Calculated properties

Formula & Space group & Case & Functional & Remark & Result & expt. \\
\hline
Ba3Pd2Au4 & C2/m & - & r²SCAN & - & electronic density of states N(EF) with SO coupling 0.34 per eV per atom & - \\
LiNb3O8 & P21/c & n-type conduction & r²SCAN + SOC & The electrons are so heavy that they may hop rather than move in bands, which the calculation assumes & maximum S²σ/τ at 300 K 6.4 ×10¹⁰ W/(m K² s); maximum S²σ/τ at 600 K 8.4 ×10¹⁰ W/(m K² s) & - \\
LaNiP & P63/mmc & - & r²SCAN & - & unscreened plasma energy of the conduction electrons 2.86 eV; lowest principal unscreened plasma frequency 2.08 eV; lowest bulk plasmon energy 14.63 eV; absorptance averaged over the solar spectrum in the opaque limit 55 %; daylight transmittance of a 10 nm film 32 %; hyperbolic bandwidth 0.14 eV & - \\
GaAs0.5625Sb0.4375/Al0.4375Ga0.5625P0.5625Sb0.4375 on InP(001) & - & - & HSE06 + SOC & - & band offset VBM(GaAs0.5625Sb0.4375) − VBM(Al0.4375Ga0.5625P0.5625Sb0.4375) 0.282 eV; computed band gap Eg of GaAs0.5625Sb0.4375 0.690 eV; computed band gap Eg of Al0.4375Ga0.5625P0.5625Sb0.4375 1.205 eV & - \\
RhPSe & P213 & - & r²SCAN & - & VBM shift per unit temperature at 300 K excluding lattice expansion 0.18 meV/K; ZPR_v at fixed lattice constants 44 meV; phonon-induced shift of the valence band top at T = 300 K in a fixed cell 76 meV & - \\
In4Ta4CO15 & P1 & - & optPBE-vdW & - & maximum atom-resolved spin moment 0.751 Bohr magnetons & - \\
Tl2NpPuS4 & P2/m & - & r²SCAN+rVV10 shifted to the HSE06 gap & - & computed absorption threshold measured from the band-gap energy 0.25 eV; absorption threshold for vertical transitions at α = 10 μm⁻¹ 2.28 eV; 589 nm absorption coefficient due to k-conserving transitions 5.0 per μm; maximum theoretical PV efficiency for a 0.5-micrometer-thick absorber (direct absorption only) 21.8 % & - \\
La6Pt3Ag & P21/m & - & r²SCAN & - & occupation n_4d per Ag atom 9.7; centre of gravity of the occupied Ag 4d states with respect to the Fermi energy -5.26 eV & - \\
Ba3Sn2O7 & Cmmm & - & r²SCAN+rVV10 & - & energy offset between the first and second valence bands 0.04 eV & - \\
beta-MgSO4 & - & - & r²SCAN & - & zz component of the Mg electric-field-gradient tensor in its principal axis system 2.24 ×10²¹ V/m²; η of the EFG at Mg 0.98; absolute value of eQV_zz/h at the magnesium nucleus 10.8 MHz; Mg NQR frequency ν_NQR (highest line) 2.86 MHz; zz component of the S electric-field-gradient tensor in its principal axis system 0.93 ×10²¹ V/m²; η of the EFG at S 0.41 & MgSO4 (Cmcm): field gradient asymmetry = 0.91 (for S, by solid-state NMR) \\
HfNiRhPt & Pmmm & - & r²SCAN & - & average volume per atom 14.7 Å^3/atom & - \\
ZnIrF6 & P-31c & - & HSE & - & maximum absolute local magnetic moment on Ir (atomic-sphere integration) 0.55 Bohr magnetons & - \\